- Rh3Co in Pm-3m, +0.75% [110] uniaxial strain: PBEsol+DMFT largest lasting moment of a d shell in the paramagnet 0.838 μB, largest instantaneous moment of a d shell 1.695 μB, mass enhancement of the quasiparticles 1.622
- Pd4Pt4Ag in I4/mmm: DFT-r2SCAN volume 15.3 Å³ per atom
- monoclinic Rb2KScF6: DFT-r2SCAN highest phonon frequency 542 cm-1, highest longitudinal phonon frequency at gamma 542 cm-1, mean phonon frequency 201 cm-1, Debye temperature of the mean phonon frequency 386 K, widest phonon gap 101 cm-1, zero point energy 37.4 meV/atom
- Hf2Ti2O in P4/mmm: DFT-PBEsol volume 15.6 Å³ per atom
- Zn2SnSb2 in I4cm: r²SCAN+rVV10 states at the Fermi level per eV per atom of its element (Zn 3d) 0.009, states at the Fermi level per eV per atom of its element (Sn 5s) 0.061, states at the Fermi level per eV per atom of its element (Sn 5p) 0.20, states at the Fermi level per eV per atom of its element (Sb 5s) 0.013, states at the Fermi level per eV per atom of its element (Sb 5p) 0.34
- (112) Hf3InO surface in Cmcm: DFT-r2SCAN surface energy 1.61 J/m²
- Heusler Co2MnGa, +4.5% [111] uniaxial strain: DFT (LDA) net magnetic moment 1.01 μB per atom [measured: unstrained Co2MnGa (L21 full Heusler, Fm-3m): saturation moment per atom = 1 μB (single crystal, SQUID magnetometry)]
- CrNiPd4 in C2/m: DFT-r2SCAN electrons per atom (filled shells, Cr 3d) 4.8, band centre from the Fermi level (filled shells, Cr 3d) -1.90 eV, electrons per atom (filled shells, Ni 3d) 8.7, band centre from the Fermi level (filled shells, Ni 3d) -1.87 eV, electrons per atom (filled shells, Pd 4d) 9.3, band centre from the Fermi level (filled shells, Pd 4d) -2.91 eV
- AlTaO4 in C2/m, Cl on O's site, site 4i at 0.14 0 0.03: r²SCAN with HSE06 band edges (remark: further charges may be stable) transition level above valence band (+1/0) 4.80 eV, transition level below conduction band (+1/0) 0.95 eV
- Sr2CuGa in R3m: DFT-HSE06 density of states within about 0.2 eV of the Fermi level 0.674 states/eV per atom
- Ca2MgTeO6 in P21/c, at 300 K: DFT-r2SCAN cubic forces at classical thermal displacements percent of harmonic 14, four phonon percent of heat carrying phonons scattering 9, tunnelling percent of conductivity 7
- Ti4Se6TeS in P1, with the lattice vectors of Mo4Se6TeS: HISS+SOC computed band gap 0.00 eV